{"formula": "FeBPbO4 (Pnma, 28 atoms per cell, 293 K, diffraction)", "source": "lab-measured", "unit cell volume": "347 Å³, or 12.39 Å³ per atom"}
{"formula": "Cs4U(NCS)8 (P4/n, 58 atoms per cell, single crystal, X-ray diffraction)", "source": "lab-measured", "unit cell volume": "1597 Å³, or 27.54 Å³ per atom"}
{"formula": "BaNd2CoO5 (Immm, Z = 2, diffraction)", "source": "lab-measured", "unit cell volume": "267.6 Å³, or 14.87 Å³ per atom"}
{"formula": "ZnO (P63mc, Z = 2, 298 K, diffraction)", "source": "lab-measured", "unit cell volume": "47.6 Å³, or 11.90 Å³ per atom"}